Computed values

crystal  symmetry  system  functional  theoretical bandgap [eV]  experiment
RbMn₂AlO₆  P1, no. 1  -  HSE  4.18  -
Cr₄TaN₅  P6̄m2, no. 187  -  HSE  0.50  -
KAlH4  I41/a  -  HSE  5.82  -
Cs₃PaO₄  Pmmm, no. 47  -  HSE  2.51  -
kalicinite (KHCO₃)  -  -  DD-r²SCANH  10.15  -
PbSnO₃  Amm2, no. 38  -  HSE06@PBE  2.49  PbSnO3 (Fd-3m): band gap 2.8 eV (powder, UV-vis diffuse reflectance)
CsFeS2  Immm  -  GGA-PBE  0.73  -
Ge₂SeCl₂  P3̄m1, no. 164  -  HSE  1.86  -
BaPtSn₂Bi  I4mm, no. 107  -  LDA  0.00  -
zinc-blende AlAs  F4̄3m, no. 216  -  RPBE  1.61  band gap 2.16 eV (cubic, indirect)
CuAu-ordered In₀.₅Ga₀.₅Sb  -  -  r²SCANh  0.58  In0.5Ga0.5Sb (alloy, F-43m): band gap 0.43 eV
W4GaS8  F-43m  -0.75% biaxial strain in the (001) plane  GFN1-xTB (tight binding)  0.00  -
SrNi₂  Fd3̄m, no. 227  -  GGA-PBE  0.00  -
Sn2OBr2  C2/m  -  r²SCAN+rVV10  2.52  -
Ga2Si3O7  Cmc21  -  HSE  1.11  -
Lu2TaO5(OH)  Pc  -  HSE  5.73  -
PaRuH₃  Cmcm, no. 63  -  r²SCAN  0.00  -
KBa₂NPo  P4/mmm, no. 123  -  HSE  0.00  -
GaBP₂  P3m1, no. 156  -  GW (G₀W₀@PBE)  1.02  -
NiSiTe  R3̄m, no. 166  -  r²SCAN+rVV10  0.00  -
SrCa2SiH2  Pnma  -  DD-r²SCANH with spin-orbit coupling  1.13  -
Na4HgAs2  Immm  -  r²SCAN+rVV10  0.95  -
KTlCu2O2  Imm2  -  r²SCAN  1.22  -
InAuPdCu  P3m1, no. 156  -  LDA  0.00  -
CaPbSe₂  P4/mmm, no. 123  -  HSE06@PBE  0.81  -
TaW₃  Pm3̄m, no. 221  in the TaCo₃ lattice  revPBE  0.00  -
Sn3CdSe4  C2/m  -  vdW-DF-C09  0.00  -
Na16PdO7  Fm-3m  -  r²SCAN  1.84  -
ordered GaSe₀.₂₅S₀.₇₅  P3m1, no. 156  +1.6% (0001) biaxial strain, out-of-plane dimension fixed  HSE06@PBE  1.80  -
MgO  Fm3̄m, no. 225  -  GW (G₀W₀@PBEsol)  7.26  band gap 8.0 eV (NaCl type)
Mn₃Os  I4mm, no. 107  -  r²SCAN  0.00  -
KBeF₃  Pm3̄m, no. 221  -  HSE  10.48  -